First-principles data

Crystal, Space group, Case, Method, Remark, Result, lab value
Mn5Se8, P-3m1, -, r2SCAN+SOC, -, MAE density 0.11 MJ/m³; MAE 0.039 meV per magnetic atom; magnetic anisotropy field HK 0.36 T; magnetic hardness parameter 0.48; theoretical (BH)_max 122 kJ/m³; spin-only magnetisation 0.79 T, -
LiRhAl2, Fm-3m, -, r2SCAN meta-GGA, -, unscreened plasma energy of the conduction electrons 7.35 eV; energy of the lowest-lying plasmon 18.61 eV; plasmonic FOM (−Re ε/Im ε) at 633 nm 2.1; solar energy absorption of an opaque layer 29 %; T_lum (film thickness 10 nm) 61 %; interband ε2 averaged over 800–2500 nm 18, -
Cu2CdIn2Se5, Cm, -, HSE06+SOC, -, electron band mass 0.09 m_e, -
Ba4Hf3TiO12, Amm2, "(100) surface, ending in BaO over TiO2, from the bulk band edges", HSE06 hybrid DFT, -, E_vac − E_CBM -0.40 eV, -
Ag2Zn3Al7, P2/m, -, r2SCAN meta-GGA, -, elastic constant C11 119 GPa; elastic constant C12 60.4 GPa; elastic constant C13 66.1 GPa; elastic constant C22 123 GPa; elastic constant C23 63.9 GPa; elastic constant C33 111 GPa, -
RbNaCuBr4, P-1, -, r2SCAN+U+rVV10, -, largest magnetic moment from the spin density integrated over an atomic sphere 0.48 Bohr magnetons, -
GaAlAsP, R3m, "neutral Vac_P, P-rich", r2SCAN meta-GGA, -, formation enthalpy 4.16 eV, -
SrCu, R-3m, -, DFT (PBEsol), -, minimum optical phonon frequency ω_min at the Γ point (imaginary modes negative) 71.51 cm⁻¹, -
Li3VO4, I-42m, -, HSE06 hybrid DFT, -, calculated band-gap energy 5.83 eV, "Li3VO4 (Pmn21): optical gap = 3.87 eV (single crystal, UV-visible transmission edge)"
CaNpO4, C2/m, -, r2SCAN+rVV10, without scattering by spins, "lattice thermal conductivity κa at 300 K from r2SCAN BTE calculations 13.22 W/mK; phonon thermal conductivity along b at 300 K from r²SCAN Boltzmann transport calculations 8.43 W/mK; r2SCAN BTE lattice thermal conductivity along c at 300 K 8.60 W/mK; isotopically pure average lattice thermal conductivity at 300 K (r2SCAN, BTE) 9.93 W/mK; highest principal lattice thermal conductivity (LTC) at 300 K from an r2SCAN phonon BTE calculation 13.23 W/mK", -
Li2CaTa2O7, Cmcm, electrons, r2SCAN+SOC, -, "S (300 K, doping 1e+18 cm⁻³) -519 uV/K; S (300 K, doping 1e+19 cm⁻³) -322 uV/K; S (300 K, doping 1e+20 cm⁻³) -141 uV/K; S (300 K, doping 1e+21 cm⁻³) -25 uV/K", -
MnONH, R3m, -, r2SCAN+rVV10, -, formation energy -1.08 eV per atom, -
RbGaO2, I-42d, -, r2SCAN meta-GGA, -, me* (∥ ab) 0.38 m_e; me* along c 0.37 m_e, -
ScHfPt4Al2, P-6m2, -, r2SCAN meta-GGA, -, CIELAB lightness 69; a* (CIELAB colour) 8; CIE 1976 b* coordinate -1; C*ab 8, -
La3(SeO3)4F, P6_3mc, -, r2SCAN meta-GGA, has imaginary modes, high-frequency dielectric constant 2.96; ionic dielectric constant 4.89; n 1.72; Δn 0.014; R (below Eg) 0.070; electronic polarizability 34.6 Å³ per formula unit, -
Ga2Sn2O7, I4/m, -, r2SCAN meta-GGA, -, bulk modulus K 167 GPa, -